Computed values

Zn4AsPI2 (#82) was studied in r2SCAN+rVV10, where its electron effective mass in the ab plane equals 0.16 m_e and its effective electron mass in the c direction equals 0.18 m_e.
Within r2SCAN, L12 GaPt3 is found to have a volume per atom of 15.0 Å^3/atom. In the lab, GaPt3 (P4/mbm) shows a volume of 14.76 Å³/atom (diffraction).
ZrKCs2OH5 (#107) (+0.5% uniaxial strain along [100]) was studied in PBEsol, where its lowest optical phonon frequency at Γ (imaginary shown as negative) equals -105.3 1/cm, its ⟨ε_∞⟩ equals 3.332 and its polarization-averaged long-wavelength refractive index equals 1.825.
Within r2SCAN+rVV10, Au2SbTe2 (#164) is found to have a C_abs/V of a small sphere in water (400–700 nm) of 16 μm²/μm³ and a C_abs/V of a small sphere in water (700–1350 nm) of 3.6 μm²/μm³.
intermetallic La2Au2In3 (#12) was studied in r2SCAN, where its average QTAIM charge of La equals 1.47 e, its average QTAIM charge of Au equals -1.30 e and its average QTAIM charge of In equals -0.11 e.
Within r2SCAN + SOC, intermetallic Na10YbSn12 (#217) is found to have a spin splitting of the valence band of 0.00 meV and a conduction-band spin splitting of 0.00 meV.
CaCoGa3 (Pnma) was studied in r2SCAN, where its average QTAIM charge of Ca equals 1.33 e, its average QTAIM charge of Co equals -0.62 e and its average QTAIM charge of Ga equals -0.23 e.
Within r2SCAN+rVV10, InSn2Sb (indium tin antimonide) (#122) is found to have a magnetization M of 0.00 μ_B/atom.
CeGaSe2 (cerium gallium selenide) (#11) was studied in r2SCAN, where its electron effective mass along [010] equals 5.7 m_e, its effective electron mass at 6° to the c direction equals 7.8 m_e and its conduction-band effective mass 6° off the bc-plane normal equals 23 m_e.
Ba2TaO4 (barium tantalum oxide) (#62) was studied in r2SCAN, for the best-conducting or the mean polarisation, where its ħω at interband Im ε = 1 (best-conducting or mean polarization) equals 0.84 eV.
Ni2PtAl3 (P-3m1) was studied in r2SCAN, where its volume per atom equals 12.7 Å^3/atom.
Valence-band holes in Zn3BeO4 (zinc beryllium oxide) (#31) was studied in r2SCAN + SOC, where its (PF/τ)_max (300 K) equals 12 ×10¹⁰ W/(m K² s), its (PF/τ)_max (600 K) equals 32 ×10¹⁰ W/(m K² s) and its (PF/τ)_max (900 K) equals 48 ×10¹⁰ W/(m K² s).
Within LAK, intermetallic Ir7Cu (#225) is found to have a volume per atom of 14.4 Å^3/atom.
intermetallic Ti2Mn (#139) was studied in r2SCAN, where its imaginary part of the interband dielectric function at 0.5 eV equals 12, its imaginary part of the interband dielectric function at 0.75 eV equals 23, its imaginary part of the interband dielectric function at 1 eV equals 30, its imaginary part of the interband dielectric function at 1.25 eV equals 27, its imaginary part of the interband dielectric function at 1.5 eV equals 31 and its imaginary part of the interband dielectric function at 2 eV equals 26.
Fe5Ni4Si3 (iron nickel silicide) (#12) was studied in PBEsol, where its crystal density equals 7.826 g/cm3, its mean nearest-neighbour (NN) spacing equals 2.380 Å, its a equals 13.06 Å, its unit cell dimension b equals 3.961 Å, its unit-cell parameter c equals 5.367 Å and its lattice parameter β (conventional cell) equals 113.8 °.
Fm-3m Al(111) on P63/mmc Nb2GaC(0001) was studied in r2SCAN+rVV10, where its ideal work of separation equals 3.89 J m⁻², its minimum interfacial distance equals 2.68 Å and its contact potential difference Φ(Al) − Φ(Nb2GaC) equals -0.761 eV.
Within PBEsol, Au (gold) (#229) is found to have a D(E) averaged from about 0.4 eV below to about 0.4 eV above E_F of 0.281 states/eV per atom.
Within r2SCAN, intermetallic VCr4Al (#123) is found to have a zz component of the V electric-field-gradient tensor in its principal axis system of 0.65 ×10²¹ V/m², a V-site field-gradient asymmetry parameter of 0.00, a V quadrupolar coupling magnitude of 0.814 MHz, a highest zero-field quadrupole resonance frequency of the V nuclei of 0.175 MHz, a zz component of the Al electric-field-gradient tensor in its principal axis system of -0.45 ×10²¹ V/m² and an Al-site field-gradient asymmetry parameter of 0.00.
The (112) surface of intermetallic FeCoPd6 (#123) was studied in r2SCAN, where its electron work function equals 4.88 eV.
Na3SbSe3 (#198) (at 300 K) was studied in r2SCAN+rVV10, where its κ_L equals 0.54 W/(m K), its lattice thermal conductivity κ_pure of isotopically pure material equals 0.54 W/(m K), its phonon thermal conductivity for a grain size of 100 nm equals 0.48 W/(m K), its phononic thermal diffusivity equals 0.34 mm²/s, its volumetric heat capacity at constant volume equals 1.58 MJ/(m³ K) and its mode-heat-capacity-weighted average anharmonic linewidth as a percentage of frequency equals 7.0.
Within r2SCAN+rVV10, NiBi4 (P4/nbm) is found to have a width of the hyperbolic region of 0.00 eV and an avg. Im ε_inter for λ from 800 to 2500 nm of 55.
Within r2SCAN, SrBe2N2 (strontium beryllium nitride) (#140) (at 300 K) is found to have a median group velocity v_g of the heat carriers in the direction of maximum thermal conductivity of 5.0 km s⁻¹ and a median τ of heat-carrying phonons along the κ_max direction of 3.1 ps.
Within r2SCAN+rVV10, K2RbIBr4 (#15) is found to have a convex hull distance ΔE_hull of 100 meV/atom, a cohesive energy of 2.69 eV/atom, a crystal density of 3.20 g/cm3 and a SOC-corrected formation energy of -1.434 eV/atom.
Within r2SCAN+rVV10, Pa-3 MgTe2(110) with a Pm-3m NbIr3(110) overlayer is found to have a minimum interfacial distance of 2.56 Å and a dipole potential step across the interface of -0.0194 eV.
Cs2Co3RhF12 (cesium cobalt rhodium fluoride) (#12) was studied in HSE06, where its calculated minimum direct band gap equals 1.25 eV.
MgBaB2O5 (#5) was studied in r2SCAN, where its Bader volume averaged over Ba sites equals 23.8 Å^3, its Bader volume averaged over Mg sites equals 5.4 Å^3, its Bader volume averaged over B sites equals 1.7 Å^3 and its Bader volume averaged over O sites equals 17.1 Å^3.
Within r2SCAN, a substitutional Ta impurity at the Si site in glassy Si0.4N0.4O0.2 (mean over sites, Fermi level at the valence band's top, against bcc Ta and Si) (remark: the same calculation in HSE06 failed its lab check in oxides; a learned potential made the glass) is found to have a formation energy E^f[X^q] at q = +1 of -0.39 eV, a formation energy E^f[X^q] at q = 0 of 1.48 eV and a formation energy E^f[X^q] at q = -1 of 3.98 eV.
Within r2SCAN, intermetallic LaPt2Al2 (#139) is found to have an imaginary part of the interband dielectric function at 0.5 eV of 66, an imaginary part of the interband dielectric function at 0.75 eV of 36, an imaginary part of the interband dielectric function at 1 eV of 24, an imaginary part of the interband dielectric function at 1.25 eV of 22, an imaginary part of the interband dielectric function at 1.5 eV of 24 and an imaginary part of the interband dielectric function at 2 eV of 9.5.
BaLaMnS4 (barium lanthanum manganese sulfide) (#63) was studied in r2SCAN, where its shortest Mn–S bond length equals 2.34 Å, its shortest La–S bond length equals 2.87 Å and its shortest Ba–S bond length equals 3.00 Å.
Within r2SCAN+U+rVV10, Cu(BF4)2 (copper fluoroborate) (#12) is found to have a zz component of the Cu electric-field-gradient tensor in its principal axis system of -27.2 ×10²¹ V/m², a Cu-site field-gradient asymmetry parameter of 0.31, a Cu quadrupolar coupling magnitude of 145 MHz, a highest zero-field quadrupole resonance frequency of the Cu nuclei of 73.6 MHz, a zz component of the B electric-field-gradient tensor in its principal axis system of -0.89 ×10²¹ V/m² and a B-site field-gradient asymmetry parameter of 0.72.
Within HSE06, the (110) surface of Gd2NCl3 (#60) (outermost layer half a layer of Cl, subsurface Cl, pattern: 1 of 2 that end so, from the bulk band edges) is found to have an E_vac − E_CBM of 2.21 eV.
Within r2SCAN, glassy ZrO2-SrO (40 mol% SrO, balance ZrO2) (remark: a learned potential made the glass) is found to have a DC dielectric constant of 20.290.